Within HSE, LiEuUF₈ (space group I-4) is found to have a calculated band gap of 1.0 eV. Zr₃Zn₃Al (space group Imm2) was studied in r²SCAN, where its mean Zr Bader volume equals 17.3 Å^3, its mean Zn Bader volume equals 20.3 Å^3 and its mean Al Bader volume equals 15.3 Å^3. Within r²SCAN, Y₂CuGaGe₂ (space group Pmm2) is found to have a CIELAB lightness L* of 75, an a* value of 2, a CIELAB yellow-blue coordinate b* of 6 and a chroma C* of 7. Within r²SCAN, MgCoSn (space group P4/nmm) is found to have a density of states N(E) averaged over approximately EF ± 0.2 eV of 0.489 states/eV per atom, an electron spin polarization in an energy window around EF of 11.90 % and a maximum local spin moment of 0.773 μB. Within r²SCAN, Co2Ga2Ge (space group P-3m1) is found to have a V/N of 13 Å³/atom. Within r2SCAN+rVV10, BiSb (space group R-3m) is found to have a mean interband ε″ (800–2500 nm) of 65. Within r²SCAN, CaZnSn (space group P6₃mc) is found to have a mean interband ε″ (800–2500 nm) of 6.3. Within r²SCAN, MoPt (space group Pmma) is found to have an ε″ (interband, 3 eV) of 28 and an ε″ (interband, 5 eV) of 12. ThMnGeO (space group P4/nmm) was studied in r²SCAN, where its misfit strain for the best symmetry-preserving match to Fe(001) equals 0.6 %, its minimal coincident interface area (MCIA) with Fe(001) at 2% tolerance equals 16 Å², its misfit strain for the best simple symmetry-preserving match to Fe(001) equals 0.6 % and its strain ε at the optimal simple lattice match with Fe(001) equals 0.6 %. Within SCAN+rVV10, ScCl₃ (space group R-3) is found to have a V/N of 25 Å³/atom. As measured, it has a volume of 26.11 Å³/atom (293 K, diffraction). Within r2SCAN+SOC, electron carriers in ZnMo₂O₇ (space group P2₁) is found to have a Seebeck coefficient (1e+18 cm⁻³ doping, 300 K) of -735 uV/K, a Seebeck coefficient (1e+19 cm⁻³ doping, 300 K) of -536 uV/K, a Seebeck coefficient (1e+20 cm⁻³ doping, 300 K) of -339 uV/K and a Seebeck coefficient (1e+21 cm⁻³ doping, 300 K) of -149 uV/K. Li₂PbMgO₄ (space group I-4m2) was studied in DD-RSH-CAM with spin-orbit coupling, where its calculated band gap equals 3.5 eV. NaNi2CoO6 (space group P2/m) was studied in r2SCAN+U+rVV10, where its formation energy equals -1.1 eV/atom. Er₂Mo₂C₃ (space group C2/m) was studied in r2SCAN+SOC (remark: The undoped crystal's own electrons and holes change the coefficient by 10 μV/K or more up to 10²¹ per cm³ at 300 K, up to 10²¹ at 600 K and up to 10²¹ at 900 K, and the second set's often at heavier doping and lower temperature too. Those values, of which some even have their sign reversed, hang on the overlap, and on giving electrons and holes the same relaxation time. r2SCAN can close a real gap), where its intrinsic carrier concentration at room temperature equals 1.7e+21 cm⁻³, its intrinsic carrier concentration at 600 K equals 1.8e+21 cm⁻³ and its intrinsic carrier concentration at 900 K equals 2e+21 cm⁻³. CoSbS (space group P213) was studied in r²SCAN, where its B0 equals 119 GPa. C₁₇H₁₅NO (space group P-1) was studied in r2SCAN+rVV10, where its C 2p PDOS per atom integrated over occupied states equals 2.8, its centroid of the occupied C 2p PDOS (E_VBM = 0) equals -5.08 eV, its H 1s PDOS per atom integrated over occupied states equals 0.7, its centroid of the occupied H 1s PDOS (E_VBM = 0) equals -6.15 eV, its O 2p PDOS per atom integrated over occupied states equals 4.6 and its centroid of the occupied O 2p PDOS (E_VBM = 0) equals -4.00 eV.